Calculated properties

formula & space group & lab value & functional & result \\
\hline
La4PdGe3 & Pmm2 & - & r²SCAN & energy above the ground-state hull 94 meV/atom; cohesive energy E_c 4.82 eV atom⁻¹; DOS at the Fermi level 0.67 per eV per atom; bare Sommerfeld coefficient 12.72 mJ/(mol K²); theoretical density 6.76 g cm⁻³ \\
hexagonal Y5Sb3 & P6_3/mcm, hexagonal & formation enthalpy = -888.4 kJ/mol (powder, high-temperature direct synthesis calorimetry) & r²SCAN+rVV10 & energy above the ground-state hull 0.0 meV/atom; cohesive energy E_c 4.88 eV atom⁻¹; DOS at the Fermi level 0.61 per eV per atom; bare Sommerfeld coefficient 11.44 mJ/(mol K²); theoretical density 6.15 g cm⁻³; DFT+SOC formation energy -1.116 eV atom⁻¹ \\
monoclinic Sr3Ag3Zn & C2/m, monoclinic & - & r²SCAN & energy above the ground-state hull 7 meV/atom; cohesive energy E_c 2.49 eV atom⁻¹; DOS at the Fermi level 0.46 per eV per atom; bare Sommerfeld coefficient 7.63 mJ/(mol K²); theoretical density 5.38 g cm⁻³ \\
orthorhombic CaPdSi2 & Immm, orthorhombic & - & r²SCAN & energy above the ground-state hull 84 meV/atom; cohesive energy E_c 4.50 eV atom⁻¹; DOS at the Fermi level 0.31 per eV per atom; bare Sommerfeld coefficient 2.92 mJ/(mol K²); theoretical density 4.60 g cm⁻³ \\
monoclinic VPd8In2 & C2/m, monoclinic & - & r²SCAN & energy above the ground-state hull 67 meV/atom; cohesive energy E_c 4.23 eV atom⁻¹; DOS at the Fermi level 0.48 per eV per atom; bare Sommerfeld coefficient 12.5 mJ/(mol K²); theoretical density 10.89 g cm⁻³ \\
monoclinic Cr3O5(OH) & Cm, monoclinic & - & r²SCAN+U & energy above the ground-state hull 3 meV/atom; DOS at the Fermi level 0.17 per eV per atom; bare Sommerfeld coefficient 4.0 mJ/(mol K²); theoretical density 4.55 g cm⁻³ \\
monoclinic Ba6AuIn2N & P2_1/c, monoclinic & - & r²SCAN & energy above the ground-state hull 33 meV/atom; cohesive energy E_c 3.08 eV atom⁻¹; DOS at the Fermi level 0.42 per eV per atom; bare Sommerfeld coefficient 9.9 mJ/(mol K²); theoretical density 5.25 g cm⁻³; DFT+SOC formation energy -0.554 eV atom⁻¹ \\
Sr2MgPt4As3 & P-4m2 & - & r²SCAN & energy above the ground-state hull 123 meV/atom; cohesive energy E_c 4.53 eV atom⁻¹; DOS at the Fermi level 0.47 per eV per atom; bare Sommerfeld coefficient 11.1 mJ/(mol K²); theoretical density 9.98 g cm⁻³; DFT+SOC formation energy -0.844 eV atom⁻¹ \\